Simulation summary

- cubic CaTiO3: DFT-r2SCAN bulk modulus 195 GPa; vs measured: CaTiO3 (Pnma): bulk modulus = 170 GPa (in situ X-ray diffraction equation of state)
- Sr2RuO5 [Pnma]: DFT-r2SCAN (remark: In frozen waves, with the same functional and other k-points, the mode nearest to the one at 182i cm⁻¹ lies at 164i, so that frequency is doubtful) bulk modulus 99 GPa